Simulation summary

* tetragonal BaTe<sub>3</sub> (barium tritelluride) [No. 113]: r2SCAN+rVV10 bulk over shear modulus 1.47, longitudinal sound speed 3.01 km/s, transverse sound speed 1.80 km/s, mean sound speed 1.99 km/s, Debye temperature 181 K, minimum lattice thermal conductivity 0.34 W/(m K)
* monoclinic AgSc<sub>4</sub> [No. 12]: r2SCAN density 4.13 g/cm³
* monoclinic Mn<sub>6</sub>O<sub>7</sub>F<sub>5</sub> [No. 5]: r2SCAN+U shifted to the HSE06 gap refractive index at long wavelengths 2.19, electronic permittivity 4.80, refractive index at 589 nm 2.36, birefringence at long wavelengths 0.321, birefringence at 589 nm 0.359, onset of direct absorption at 1 per μm 2.62 eV
* HfZrO<sub>4</sub> (HZO) [No. 7], Sr dopant on a Hf site, ordered arrangement of the alloy atoms: r2SCAN transition level above valence band (0/-2) 0.36 eV
* Nd3InS6 [#58]: HSE06 (remark: 4f levels left out) calculated least direct gap 1.75 eV
* orthorhombic ScSeS [No. 62], (1 0 0) face: r2SCAN+rVV10 surface energy 0.4 J/m2
* Cu3VTe3Se [R3m], neutral Cu vacancy: r2SCAN+rVV10 change of the net moment by a vacancy 0.00 μB
* Li2CuO2 [Immm]: r2SCAN+U nearest neighbours (Li–O) 1.93 Å, nearest neighbours (Cu–O) 1.96 Å
* monoclinic W<sub>2</sub>Sr<sub>3</sub>O<sub>9</sub> [No. 15], F interstitial: r2SCAN, against HSE06's band edges defect's donor level, below the conduction-band bottom 2.61 eV, defect's deepest level, from the nearer band edge 1.68 eV, defect's acceptor level, above the valence-band top 1.68 eV
* tetragonal SnTi<sub>2</sub>PbBa<sub>4</sub>O<sub>12</sub> [No. 123]: r2SCAN formation energy -2.8 eV/atom
* orthorhombic Ta<sub>2</sub>Hf<sub>2</sub>CN<sub>2</sub> [No. 44]: LDA volume 12 Å³/atom
* I41/a CaMoO4(001) on Fm-3m HfO2(110): r2SCAN+rVV10 with HSE06 band edges valence offset (film less substrate) -1.53 eV, conduction offset (film less substrate) -2.14 eV
* rhombohedral CaZrO<sub>3</sub> (calcium zirconate) [No. 161]: r2SCAN electron density of states mass 5.4 m_e, effective density of conduction states at 300 K 3.1e+20 per cm³, distance to the next conduction band 0.07 eV, hole mass 3.9 m_e, hole density of states mass 12 m_e, effective density of valence states at 300 K 1e+21 per cm³
* rhombohedral Zn<sub>4</sub>NaP<sub>3</sub> [No. 166]: HSE06 magnetic moment 0.0 μB/atom
* cubic CrF<sub>3</sub> (chromium(III) fluoride) [No. 227]: r2SCAN+U mean spins with what they induce (Cr) 3 μB
* trigonal Al<sub>4</sub>HfC<sub>4</sub> [No. 164], hole-type charge carriers: r2SCAN + spin-orbit coupling (remark: The undoped crystal's own electrons and holes change the coefficient by 10 μV/K or more up to 10²¹ per cm³ at 300 K, up to 10²¹ at 600 K and up to 10²¹ at 900 K, and the second set's often at heavier doping and lower temperature too. Those values, of which some even have their sign reversed, hang on the overlap, and on giving electrons and holes the same relaxation time. r2SCAN can close a real gap) Seebeck coefficient at 300 K (doping 1e+18 per cm³) 1 μV/K, Seebeck coefficient at 300 K (doping 1e+19 per cm³) 1 μV/K, Seebeck coefficient at 300 K (doping 1e+20 per cm³) 2 μV/K, Seebeck coefficient at 300 K (doping 1e+21 per cm³) 5 μV/K
* monoclinic Zr<sub>2</sub>Bi<sub>5</sub>O<sub>12</sub> [No. 12]: r2SCAN hydrostatic bulk modulus 79.1 GPa
* orthorhombic Ba<sub>5</sub>As<sub>4</sub> [No. 64]: r2SCAN+rVV10 mean Bader basin volume (Ba) 29.4 Å³, mean Bader basin volume (As) 40.8 Å³
* tetragonal Al<sub>4</sub>C<sub>2</sub>SeS [No. 82], conduction electrons: HSE06 + spin-orbit coupling Seebeck coefficient at 300 K (doping 1e+18 per cm³) -349 μV/K, Seebeck coefficient at 300 K (doping 1e+19 per cm³) -165 μV/K, Seebeck coefficient at 300 K (doping 1e+20 per cm³) -59 μV/K
* monoclinic V<sub>3</sub>CrNa<sub>4</sub>O<sub>8</sub> [No. 12]: r2SCAN+U shifted to the HSE06 gap calculated onset above band gap 0.45 eV, onset of direct absorption at 10 per μm 3.00 eV, direct absorption at 589 nm 0.00 per μm, efficiency of an ideal solar cell 0.5 μm thick by direct absorption 4.2 %
* amorphous Ge47Se30Te23: r2SCAN+rVV10 (remark: a learned potential made the glass) electronic dielectric constant 14.1, static dielectric constant 27.0
* triclinic RuCsClO<sub>6</sub> [No. 2]: r2SCAN density 3.37 g/cm³, energy above competing phases 53 meV/atom, cohesive energy 3.67 eV/atom
* monoclinic Ba<sub>3</sub>B<sub>2</sub>Se<sub>6</sub> [No. 12]: r2SCAN+rVV10 elastic constant (C44) 14.2 GPa, elastic constant (C55) 11.2 GPa, elastic constant (C66) 4.7 GPa, elastic constant (C15) -0.8 GPa, elastic constant (C25) 2.8 GPa, elastic constant (C35) -2.5 GPa
* hexagonal MoSe<sub>2</sub> (molybdenum diselenide) [No. 187], at 1 gigapascals: HSE06+D3 calculated band gap 1.4 eV [experiment: MoSe2 (2H, P63/mmc) at ambient pressure: band gap = 1.08 eV (300 K, photocurrent spectroscopy)]
* monoclinic RhPt<sub>5</sub>Te<sub>12</sub> [No. 12], migration of the Te vacancy, path: the easiest that leads in all three directions: r2SCAN+rVV10 on a learned potential's paths migration barrier in all three directions 2.71 eV
* tetragonal In<sub>2</sub>AsSb [No. 129]: r2SCAN+D3(BJ) formation energy -0.1 eV/atom
* orthorhombic SnFe<sub>6</sub>V<sub>5</sub> [No. 71]: r2SCAN plasma frequency 2.76 eV, rms Fermi velocity 2.39 ×10⁵ m/s, resistivity times mean free path 17.7 ×10⁻¹⁶ Ω m², lowest plasma frequency 1.96 eV, highest plasma frequency 3.09 eV, resistivity times mean free path along best axis 13.4 ×10⁻¹⁶ Ω m²
* monoclinic AuPt<sub>6</sub>Rh [No. 12]: r2SCAN states at Fermi level with spin-orbit coupling 1.34 per eV per atom
* orthorhombic IrRuFeW [No. 47]: r2SCAN reflectance (450 nm) 63 %, reflectance (550 nm) 64 %, reflectance (633 nm) 64 %, reflectance (650 nm) 64 %
* FeAsP [P2/m]: PBEsol elastic Debye temperature 634.4 K
* BaSnO<sub>3</sub>(110)/CuBSe<sub>2</sub>(110) stack: r2SCAN+rVV10 work of separation 1.31 J/m², shortest distance across 1.31 Å, interface dipole -0.40 eV
* orthorhombic GaIrNi<sub>14</sub> [No. 38]: r2SCAN volume 11 Å³/atom